Calculated properties

## trigonal Cs3Ag2CdBr9 (P-3m1)
r2SCAN+rVV10 results
ħω_p (intraband, unscreened): 1.67 eV
smallest eigenvalue of the unscreened plasma frequency tensor: 1.46 eV
lowest bulk plasmon energy: 1.60 eV
width Δ(ħω) of the transparency band above the plasmon: 0.06 eV
solar absorptance of an opaque sample: 73 %
VLT (10 nm film): 95 %

## Ge2TeSe (R-3m)
DFT-HSE06 results
calculated direct gap Eg^dir: 0.49 eV
calculated Eg (with SOC): 0.38 eV

## monoclinic AgScI4 (P2/m)
r2SCAN+rVV10 shifted to the HSE06 gap results
long-wavelength limit of the optical refractive index n∞: 2.30
high-frequency dielectric constant: 5.28
589 nm refractive index: 2.50
long-wavelength refractive-index anisotropy: 0.107
birefringence value (Δn) at λ = 589 nm: 0.203
direct absorption edge (α = 1 μm⁻¹): 2.61 eV

## Ba2CuGa7 (P4mm)
DFT-r2SCAN results
average partial charge on barium by Bader partitioning: 1.20 e
average partial charge on copper by Bader partitioning: -0.45 e
average partial charge on gallium by Bader partitioning: -0.28 e

## CH3Cl (Cmc21)
r2SCAN+D3(BJ) results
remark: doubtful
harmonic average of the effective mass of holes over crystal directions: 1.974 mₑ

## Ag(100) (Fm-3m) deposited on Ag3PO4(110) (P-43n)
r2SCAN+rVV10 with HSE06 band edges results
remark: this method failed a lab check: a barrier's change between two metals on one substrate
φBn: 0.72 eV
φBp: 1.05 eV

## cubic Y2O3 (Ia-3), vacancy of Y next to interstitial H
PBE0 results
remark: the host may rearrange around v_Y–H_i(+2); the host may rearrange around v_Y–H_i(+1)
E(+2/+1) - E_VBM: 1.07 eV

## LiO(11-20) (P6_3/mmc) on top of TiPtSn(110) (F-43m)
r2SCAN+rVV10 with HSE06 band edges results
valence band lineup (LiO measured from TiPtSn): -2.21 eV
conduction band lineup (LiO measured from TiPtSn): 0.95 eV

## rhombohedral Ra3SrZn2W2O12 (R3m)
DFT-r2SCAN results
ΔE(VB1–VB2): 0.00 eV

## monoclinic CaMg9Au3 (C2/m)
DFT-r2SCAN results
hyperbolic window width: 0.00 eV
average interband dielectric loss factor ε″ over the 800–2500 nm band: 51

## ZnTi0.25Ge0.75O3 (R-3), substitutionally disordered alloy
DFT-r2SCAN results
volume: 10.0 Å3/atom

## MnIr3Ga2 (Cmmm)
DFT-r2SCAN results
worst-axis ρ0λ: 45.3 ×10⁻¹⁶ Ω m²

## C2H2Cl4 (P21/c)
DFT (LDA) results
volume: 15.3 Å3/atom
observed: volume = 18.25 Å³/atom (150 K, diffraction)

## monoclinic Li2HfO3 (lithium hafnate) (C2/c), vacancy on the hafnium sublattice, in the growth that favours it most
r2SCAN with HSE06 band edges results
midgap formation energy: 1.36 eV

## orthorhombic Bi3InTe6 (Cmc2_1)
r2SCAN shifted to the HSE06 gap + SOC results
calculated onset energy in excess of the band gap Eg: 0.15 eV
direct absorption edge (α = 10 μm⁻¹): 0.79 eV
absorption coefficient at 589 nm from direct transitions: 63 per μm
theoretical maximum power conversion efficiency of a 0.5 μm thick solar cell from direct absorption: 5.8 %

## orthorhombic Hf4Ru3Rh (Pmmm)
DFT-r2SCAN results
average partial charge on hafnium by Bader partitioning: 1.58 e
average partial charge on ruthenium by Bader partitioning: -1.58 e
average partial charge on rhodium by Bader partitioning: -1.59 e

## triclinic CaH4P2O8 (monocalcium phosphate) (P-1)
r2SCAN + SOC results
spin splitting of the valence band: 0.00 meV
spin-splitting parameter α of the valence band: 0.00 eV Å
conduction-band spin splitting: 0.00 meV
linear spin-splitting coefficient of the conduction band: 0.00 eV Å

## V5CrGa2 (I4/mmm)
DFT-r2SCAN results
remark: metallic, and in good metals electrons carry most of the heat
K/μ: 1.71
longitudinal acoustic velocity: 6.43 km/s
sound velocity vT (shear mode): 3.69 km/s
Debye velocity: 4.09 km/s
Debye temperature: 514 K
amorphous limit of the lattice thermal conductivity: 1.4 W/(m K)

## Ca2Cu3ZnSn4 (P-4m2)
DFT-r2SCAN results
CIE L*: 73
color coordinate a*: 2
CIELAB b*: -6
C*: 6

## orthorhombic SrNb6O16 (Amm2)
DFT-PBEsol results
ΔHf: -2.79 eV per atom

## M'-type terbium tantalate
DFT-r2SCAN results
remark: 4f levels left out
calculated direct gap Eg^dir: 4.97 eV
calculated Eg (with SOC): 4.51 eV
calculated lowest direct energy gap with spin–orbit effects: 4.92 eV
observed: TbTaO4 (C2/c): band gap = 4.0 eV (optical transmittance)

## tetragonal NiAuSn4 (P4/mmm)
PET-OMat-S (machine-learned potential) results
volume: 23.5 Å3/atom

## rhombohedral Ca2YBiO6 (R3)
DFT-r2SCAN results
highest thickness-shear piezoelectric coupling K²: 2.2 %
maximum effective transverse piezoelectric coefficient e31,f: 0.51 C/m2
maximum energy harvesting figure of merit: 1.9 GPa

## tetragonal Sr2CaGaN3 (P4/mmm)
PET-OMat-S (machine-learned potential) results
minimum optical phonon frequency ω_min at the Γ point (imaginary modes negative): 31.07 cm⁻¹